formula; space group; functional; result
Ti3CN2; Immm; derived from a Pourbaix diagram (r²SCAN, with tabulated energies of ions and oxides); maximum Pourbaix decomposition energy per N atom at pH 1 from −0.5 to 0 V 4.029 eV
LiSr2SiO4F; P21/m; r2SCAN meta-GGA; "mean phonon frequency ⟨ω⟩ for Li atoms 393 cm-1; mean phonon frequency ⟨ω⟩ for Sr atoms 133 cm-1; mean phonon frequency ⟨ω⟩ for Si atoms 603 cm-1; mean phonon frequency ⟨ω⟩ for O atoms 439 cm-1; mean phonon frequency ⟨ω⟩ for F atoms 242 cm-1"